Formula & Space group & Case & Functional & Remark & Result & measured \\
\hline
L12 HfPt$_{3}$ & - & - & MACE-MPA-0 (machine-learned potential) & - & atomic volume 16.3 Å3/atom & HfPt3 (P63/mmc): volume 15.83 Å³/atom (diffraction) \\
Y$_{3}$Pt$_{2}$Zn$_{4}$ & C2/m & - & r2SCAN meta-GGA & - & N_4d(E$_{F}$) of Y in states/(eV·Y atom) 0.92; N_5d(E$_{F}$) of Pt in states/(eV·Pt atom) 0.17; N_3d(E$_{F}$) of Zn in states/(eV·Zn atom) 0.008 & - \\
CrSi2-type tantalum digermanide & - & - & DFT (PBEsol) & - & enthalpy of formation -0.32 eV/atom & - \\
Na$_{2}$Ba$_{6}$Nb$_{2}$O$_{9}$(PO$_{4}$)$_{2}$ & P$\bar{3}$m1 & - & r2SCAN meta-GGA & - & avg. Bader vol. (Na) 7.5 Å^3; avg. Bader vol. (Ba) 23.1 Å^3; avg. Bader vol. (Nb) 8.8 Å^3; avg. Bader vol. (P) 2.8 Å^3; avg. Bader vol. (O) 14.7 Å^3 & - \\
Ti$_{3}$Bi & C2 & neutral vacancy on the Ti sublattice (11-fold site), 32-atom cell & r2SCAN meta-GGA & - & N(E) within ~0.4 eV of E$_{F}$ 1.040 states/eV per atom & - \\
Y$_{2}$Mg$_{2}$Cu & Ibam & - & r2SCAN meta-GGA & - & avg. Bader vol. (Y) 24.0 Å^3; avg. Bader vol. (Mg) 21.4 Å^3; avg. Bader vol. (Cu) 30.0 Å^3 & - \\
Y2Sn5 & Pmmn & - & r2SCAN meta-GGA & - & bulk resistivity at room temperature 26.0 micro-ohm cm & - \\
BaMgAuAg & R3m & - & MACE-MPA-0 (machine-learned potential) & - & lowest zone-center optical phonon frequency (negative if imaginary) 58.10 cm-1 & - \\
CuPdP2O7 & C2/c & at 300 K & r2SCAN meta-GGA & - & lattice thermal conductivity κ$_{L}$ in the a direction 6.1 W m-1 K-1; lattice thermal conductivity along the b axis 4.0 W m-1 K-1; lattice thermal conductivity along [001] 5.0 W m-1 K-1 & - \\
ordered Ba0.5Sr0.5HfO3 & R3 & - & BLYP & - & computed minimum direct energy gap 4.803 eV & - \\
UBa3NaS6 & R-3c, rhombohedral & - & r2SCAN+rVV10 & - & unsigned on-site spin magnetic moment (U, w/ SOC) 1.08 Bohr magnetons & - \\
KRu(SO$_{4}$)$_{2}$ & C2/m & - & r2SCAN meta-GGA & - & shortest S–O distance 1.44 angstrom; shortest Ru–O distance 2.03 angstrom; shortest K–O distance 2.82 angstrom & - \\
ScCo$_{3}$Al$_{2}$ & P$\bar{3}$m1 & - & r2SCAN meta-GGA & - & average Sc Bader charge 1.45 e; average Co Bader charge -1.59 e; average Al Bader charge 1.67 e & - \\
BaMg$_{2}$Ga$_{2}$N$_{4}$ & Cm & at 300 K & r2SCAN meta-GGA & - & lattice thermal conductivity κ$_{L}$ in the a direction 7.6 W m-1 K-1; lattice thermal conductivity along the b axis 11 W m-1 K-1; lattice thermal conductivity along [001] 6.7 W m-1 K-1 & - \\
Sr$_{2}$VS$_{4}$ & Pnn2 & at 300 K & r2SCAN+rVV10 & - & phononic part of the thermal conductivity 0.69 W m-1 K-1; lattice thermal conductivity κ$_{pure}$ of isotopically pure material 0.69 W m-1 K-1; polycrystalline lattice thermal conductivity (100 nm grain size) 0.59 W m-1 K-1; thermal diffusivity due to phonons 0.46 mm²/s; ρc_v 1.49 MJ/(m³ K); heat-capacity-weighted anharmonic linewidth-to-frequency ratio in percent 3.9 & - \\
RhNi$_{2}$Te$_{6}$ & P$\bar{3}$1m & - & PET-OMat-S (machine-learned potential) & - & enthalpy of formation -0.30 eV/atom & - \\
MoRh & R$\bar{3}$m & - & DFT-LDA & - & atomic volume 14.1 Å3/atom & - \\
Ca3Ga4Al4 & Immm & - & r2SCAN meta-GGA & - & avg. Bader vol. (Ca) 14.4 Å^3; avg. Bader vol. (Ga) 29.9 Å^3; avg. Bader vol. (Al) 16.2 Å^3 & - \\
B8SbAs5P2 & Pm & (010) surface & r2SCAN meta-GGA & - & surface energy γ 1.28 J/m2 & - \\
ordered PbS$_{0.75}$Se$_{0.25}$ (0 0 1) surface & P2$_{1}$/m & 11.9 Å film & r2SCAN meta-GGA & - & surface ionization energy 4.62 eV & - \\
CsNbI$_{5}$Cl & P1 & - & mTASK & doubtful & electron effective mass 1.51 m_e & - \\
K$_{2}$Hf$_{2}$O$_{5}$ & Pnna & - & r2SCAN meta-GGA & - & mean on-site interatomic force constant (IFC) for K 53 N/m; mean on-site interatomic force constant (IFC) for Hf 391 N/m; mean on-site interatomic force constant (IFC) for O 188 N/m & - \\
Rb3Ce2ZrS6 & C2/m & - & r2SCAN+rVV10 & - & net spin moment 0.25 μB per atom & - \\
1T-titanium(IV) selenide & - & - & r2SCAN+rVV10 & - & reflectance (λ = 450 nm) 30 %; reflectance (λ = 550 nm) 34 %; reflectance (λ = 633 nm) 50 %; reflectance (λ = 650 nm) 51 % & - \\